Computed values

PBEsol predicts that Al2Ti3HfC2 (P3m1, trigonal) has a second-order elastic constant C33 of 272.9 GPa, a second-order elastic constant C44 of 112.2 GPa, an isotropic Poisson ratio (VRH) of 0.182, a longitudinal wave velocity of the polycrystalline aggregate of 7.156 km/s, a polycrystalline transverse sound velocity of 4.463 km/s and a θD^el of 602.9 K.
When Sn2Ni3S2 (R-3m) is measured, a = 5.464, c = 13.196 Å (diffraction) and the density is 6.97 g/cm³ (rhombohedral, calculated from X-ray cell). PBEsol predicts that shandite-type Sn2Ni3S2 has an a-axis lattice constant of 5.424 Å, a cell length c of 13.03 Å, a density ρ of 7.168 g/cm3, an average nearest-neighbour interatomic distance of 2.315 Å, a smallest first-neighbour distance of tin of 2.677 Å and a maximum first-shell bond length around tin of 2.851 Å.